Computed values

AgZnNi2F8 (space group C2/m, monoclinic), at 600 K
functional: r2SCAN+U
single-grain lattice thermal conductivity κ_l (a axis, 100 nm grain): 2.1 W m⁻¹ K⁻¹
intragranular κ_lat along the b axis (grain size 100 nm): 2.0 W m⁻¹ K⁻¹
c-axis lattice thermal conductivity of a single 100 nm grain: 2.5 W m⁻¹ K⁻¹

HfZr3O8 (space group I-42m), holes
functional: HSE06 + SOC
thermopower S with 1e+18 carriers/cm³ at 300 K: 767 μV/K
thermopower S with 1e+19 carriers/cm³ at 300 K: 569 μV/K
thermopower S with 1e+20 carriers/cm³ at 300 K: 372 μV/K
thermopower S with 1e+21 carriers/cm³ at 300 K: 188 μV/K

Rb2Sr(SeO3)2 (space group R-3m, rhombohedral)
functional: r2SCAN meta-GGA
formation energy relative to the convex hull: 8 meV/atom
cohesive energy per atom: 4.09 eV per atom
volumetric mass density: 4.10 g cm⁻³

VFe3Pt12 (space group P4/mmm, tetragonal)
functional: r2SCAN + SOC
magnetic polarization J (spin only): 0.30 T

Bi2ClF5 (space group Immm)
functional: r2SCAN shifted to the HSE06 gap + SOC
n_a(589 nm): 2.10
n_b(589 nm): 1.92
refractive index for 589 nm light polarised parallel to the c-axis: 2.20

HfZrInC (space group P-3m1)
functional: r2SCAN meta-GGA
ρλ along the worst axis: 82.2 ×10⁻¹⁶ Ω m²

tellurium trioxide (space group C2/m, monoclinic)
functional: r2SCAN+rVV10
formation enthalpy: -0.94 eV per atom
expt.: TeO3 (R-3c): formation enthalpy = -352 kJ/mol, or -0.911 eV/atom

tunisite (NaCa2Al4(CO3)4(OH)8Cl)
functional: r2SCAN+rVV10
V/N: 10.1 Å³ per atom
expt.: volume = 10.29 Å³/atom (diffraction)

BaSbCl (space group P21/m, monoclinic)
functional: r2SCAN+rVV10
calculated band gap with SOC: 0.14 eV

Ba3AlS4Br (space group Pnma)
functional: r2SCAN+rVV10
formation enthalpy: -2.26 eV per atom

RbZnPuF6 (space group Imma, orthorhombic)
functional: r2SCAN meta-GGA
formation energy relative to the convex hull: 83 meV/atom
cohesive energy per atom: 4.54 eV per atom
volumetric mass density: 5.77 g cm⁻³
spin-orbit-corrected formation energy per atom: -3.330 eV per atom

Mn3FePb2F12 (space group C2, monoclinic)
functional: r2SCAN meta-GGA
V/N: 15.3 Å³ per atom

MgAuP (space group P3m1, trigonal)
functional: r2SCAN meta-GGA
Au 5d projected DOS at the Fermi level (states/eV per Au atom): 0.057
P 3p projected DOS at the Fermi level (states/eV per P atom): 0.15

Fe3Rh3Pd2 (space group Immm, orthorhombic)
functional: r2SCAN + SOC
orbital moment of Pd for c-axis magnetisation: 0.037 Bohr magnetons

Mn3(SeO3)4 (space group P21/c, monoclinic)
functional: r2SCAN+U
largest atomic magnetic moment: 4.19 Bohr magnetons
J_s: 0.00 T
energetic preference for ferromagnetism over the lowest-lying alternative ordering: -3 meV per magnetic atom

Co2Rh5Pt2 (space group C2/m, monoclinic)
functional: r2SCAN + SOC
Co orbital moment for magnetization along the b axis: 0.083 Bohr magnetons

Mg4In4Sn (space group I4/mmm, tetragonal)
functional: r2SCAN meta-GGA
ε′(633 nm): -34
dielectric loss factor ε″ at 633 nm wavelength: 26

KTP-type rubidium titanyl arsenate
functional: r2SCANh
formation enthalpy: -2.37 eV per atom

palladium monosilicide (101) on a cubic zinc sulfide (110) substrate, lattice match 2
functional: r2SCAN+rVV10
remark: this method failed a lab check: work of separation
W_sep: 0.728 J/m2

Mn3AsCl2Br (space group Pm, monoclinic), -0.5% biaxial strain in the (010) plane
functional: DFT (PBEsol)
V/N: 27.2 Å³ per atom

t-sodium thiophosphate, (100) slab, S-terminated, with S and Na3P beneath
functional: r2SCAN meta-GGA
mean tensile surface stress (τ_11 + τ_22)/2: 0.5 N/m

SmPtGeBr7 (space group Cmc21, orthorhombic)
functional: r2SCAN+rVV10
formation enthalpy: -1.15 eV per atom

Y2SSeH2 (space group P-3m1, trigonal), (11-20) slab, 7.5 Å film
functional: DFT (PBEsol)
calculated smallest valence-to-conduction band gap at the same k-point: 1.937 eV

orthorhombic chromium vanadate (space group Cmcm, orthorhombic), (010) slab, terminated by a half-occupied layer of Cr, with 2 O beneath
functional: r2SCAN+U
occupied surface-state level above the bulk VBM: 0.59 eV
lowest empty surface level below the bottom of the conduction band: 0.32 eV
mean tensile surface stress (τ_11 + τ_22)/2: -0.6 N/m

Mg3Cu2In (space group P4/mmm, tetragonal)
functional: DFT (PBEsol)
bulk modulus B: 61 GPa

MnTeF2 (space group R-3m, rhombohedral)
functional: r2SCAN+U+rVV10
Mn 3d projected DOS at the Fermi level (states/eV per Mn atom): 0.003
Te 5s projected DOS at the Fermi level (states/eV per Te atom): 0.019
Te 5p projected DOS at the Fermi level (states/eV per Te atom): 1.16
F 2p projected DOS at the Fermi level (states/eV per F atom): 0.004

Sc2Ni (space group Fd-3m), (111) surface, ending in half a plane of Sc over Ni
functional: r2SCAN meta-GGA
WF: 3.18 eV

V6Cr5Co (space group Immm, orthorhombic)
functional: r2SCAN meta-GGA
intraband plasma frequency: 4.42 eV
rms Fermi velocity ⟨v_F²⟩^(1/2): 3.88 ×10⁵ m/s
product of resistivity and mean free path: 11.2 ×10⁻¹⁶ Ω m²
minimum plasma energy ħω_p: 3.87 eV
Drude plasma energy (maximum over directions): 4.95 eV
ρλ product along the best axis: 9.43 ×10⁻¹⁶ Ω m²

Ca4GeSe5 (space group I4, tetragonal), (100) slab, CaSe-terminated, with CaSe and CaSe beneath, from the bulk band edges
functional: r2SCAN+rVV10
conduction band minimum below the vacuum level: 2.20 eV

C9H7Mo2N7O6 (space group P-1, triclinic)
functional: r2SCAN+rVV10
formation energy relative to the convex hull: 240 meV/atom
cohesive energy per atom: 5.25 eV per atom
volumetric mass density: 2.46 g cm⁻³

Ba2Y3Si2O8F5 (space group Pba2, orthorhombic), (100) slab, F-terminated, with O beneath
functional: r2SCAN meta-GGA
outward shift δz of outer F atoms with respect to mid-slab: -0.19 Å

LaRuSi (space group P4/nmm, tetragonal)
functional: r2SCAN meta-GGA
formation enthalpy: -0.85 eV per atom